Computed values

[DD-PBE0] LaTiTaO6 [P-31c]: computed band gap = 5.71 eV
[DFT (r2SCAN)] Zr30RuSn18Si5 [R-3m]: V/N = 21.3 Å^3/atom
[MACE-MPA-0 (machine-learned potential)] Er2Ir3Ga [R-3m]: bulk modulus = 157 GPa
[DFT (r2SCAN)] Mn6CoNi [P4/mmm]: saturation magnetization = 0.80 T, spin polarisation at the Fermi level = -69 %
[vdW-DF2] ZrMo2 Laves phase: G (polycrystalline average) = 49.9 GPa, E_iso = 136 GPa, isotropic Poisson's ratio = 0.366, elastic constant C11 = 226 GPa, elastic constant C12 = 142 GPa, elastic constant C13 = 142 GPa [observed: shear modulus = 66.1 GPa (longitudinal and transverse sound velocities)]
[DFT (r2SCAN)] LaMn2SiN [Cmcm]: 44 component of the elastic stiffness tensor in Voigt notation = 79.5 GPa, 55 component of the elastic stiffness tensor in Voigt notation = 81.8 GPa, 66 component of the elastic stiffness tensor in Voigt notation = 74.5 GPa
[hybrid DFT (HSE06)] ReAu3Cu [C2/c], -3% (100) biaxial strain: computed band gap = 0.00 eV
[hybrid DFT (HSE06)] MgAg2Cu [I4/mmm], +2.4% (110) biaxial strain: N(E) within ~0.2 eV of EF = 0.253 states/eV per atom, Fermi-surface average of vF = 14.50 10⁵ m/s, average in-plane normal stress (+ tensile, − compressive) = 3.230 GPa
[r2SCAN+rVV10] K3La3HfS8 [R-3m]: V/N = 29.1 Å^3/atom
[DFT-LDA] Y2PS [C2/m]: N(E) within ~0.4 eV of EF = 0.338 states/eV per atom
[r2SCAN+rVV10] C7H2BrF4NO [P-1]: bulk modulus = 16 GPa
[DFT (PBEsol)] CoNiCu [P4/nmm]: ΔHf = 0.01 eV/atom
[HSEsol] Mg3Au2Cu [Cmmm]: computed band gap = 0.00 eV
[r2SCAN with spin–orbit coupling] TaPtGa [F-43m], free holes (remark: The undoped crystal's own electrons and holes change the coefficient by 10 μV/K or more up to 10¹⁸ per cm³ at 900 K, and the second set's often at heavier doping and lower temperature too. Those values hang on the gap, and on giving electrons and holes the same relaxation time. HSE06 gives these bands a gap of 1.49 eV): Seebeck coefficient at 300 K and a carrier concentration of 1e+18 cm⁻³ = 556 μV/K, Seebeck coefficient at 300 K and a carrier concentration of 1e+19 cm⁻³ = 359 μV/K, Seebeck coefficient at 300 K and a carrier concentration of 1e+20 cm⁻³ = 175 μV/K, Seebeck coefficient at 300 K and a carrier concentration of 1e+21 cm⁻³ = 64 μV/K
[r2SCAN with HSE06 band edges] SbP5O14 [Pnma], S on O's site, site 8d at 0.01 0.63 0.16, in the growth that favours it most (remark: further charges may be stable): defect formation energy with EF halfway between the VBM and CBM = 0.61 eV
[hybrid DFT (HSE06)] Mo3WO12 [Cm] (remark: doubtful: the cell and its end members may not have kept one structure): E_mix (ref. WO3 and MoO3, both P-421m) = 2.066 meV per atom